First-principles data

LuSbZr (I4/mmm) | DFT-r2SCAN | shear elastic modulus 42.6 GPa | Young's modulus 110 GPa | Poisson coefficient 0.29 | ρ 8.81 g/cc | modulus of hydrostatic compression 85.8 GPa | universal elastic anisotropy (A$_{U}$) 0.64
AgMg2WO6 (P21/c) | DFT-r2SCAN | shear elastic modulus 68.5 GPa | Young's modulus 176 GPa | Poisson coefficient 0.29 | ρ 6.41 g/cc | modulus of hydrostatic compression 131 GPa | universal elastic anisotropy (A$_{U}$) 0.29
Co3Pt (Imm2) | DFT-r2SCAN | shear elastic modulus 101 GPa | Young's modulus 264 GPa | Poisson coefficient 0.31 | ρ 12.8 g/cc | modulus of hydrostatic compression 229 GPa | universal elastic anisotropy (A$_{U}$) 0.18
Bi$_{3}$SbTe$_{6}$ (P2$_{1}$/m) | r2SCAN+rVV10 | shear elastic modulus 8.2 GPa | Young's modulus 22.4 GPa | Poisson coefficient 0.36 | ρ 7.07 g/cc | modulus of hydrostatic compression 25.5 GPa | universal elastic anisotropy (A$_{U}$) 8.2
Fe$_{3}$GaNi$_{4}$ (I4/mmm) | DFT-r2SCAN | shear elastic modulus 80.0 GPa | Young's modulus 210 GPa | Poisson coefficient 0.31 | ρ 8.58 g/cc | modulus of hydrostatic compression 186 GPa | universal elastic anisotropy (A$_{U}$) 1.0
Tb4PdGa12 (Im-3m) | DFT-r2SCAN | shear elastic modulus 59.9 GPa | Young's modulus 146 GPa | Poisson coefficient 0.22 | ρ 8.31 g/cc | modulus of hydrostatic compression 87.2 GPa | universal elastic anisotropy (A$_{U}$) 0.01
Ga$_{3}$PdSr (Cmcm) | DFT-r2SCAN | shear elastic modulus 41.2 GPa | Young's modulus 104 GPa | Poisson coefficient 0.27 | ρ 6.65 g/cc | modulus of hydrostatic compression 74.9 GPa | universal elastic anisotropy (A$_{U}$) 0.25
wurtz-kesterite Ag$_{2}$S$_{4}$SiZn | r2SCAN+rVV10 | shear elastic modulus 19 GPa | Young's modulus 53 GPa
Hf$_{2}$NZr (Cmmm) | DFT-r2SCAN | shear elastic modulus 81 GPa | Young's modulus 205 GPa
1T-zirconium disulfide | r2SCAN+rVV10 | shear elastic modulus 25.6 GPa | Young's modulus 62.6 GPa | Poisson coefficient 0.22 | ρ 3.76 g/cc | modulus of hydrostatic compression 29.5 GPa | universal elastic anisotropy (A$_{U}$) 5.3; vs experiment: density = 3.82 g/cm³ (hexagonal, 298 K), bulk modulus = 32.7 GPa (powder, synchrotron XRD without pressure medium)
Tb3CuSiS7 (P63) | DFT-r2SCAN | shear elastic modulus 39.6 GPa | Young's modulus 101 GPa | Poisson coefficient 0.28 | ρ 5.44 g/cc | modulus of hydrostatic compression 75.4 GPa | universal elastic anisotropy (A$_{U}$) 0.25; vs experiment: density = 5.493 g/cm³ (hexagonal, calculated from X-ray cell)
Ba2AlSbTe5 (Cmc21) | r2SCAN+rVV10 | shear elastic modulus 14.0 GPa | Young's modulus 36.8 GPa | Poisson coefficient 0.32 | ρ 5.52 g/cc | modulus of hydrostatic compression 33.3 GPa | universal elastic anisotropy (A$_{U}$) 3.2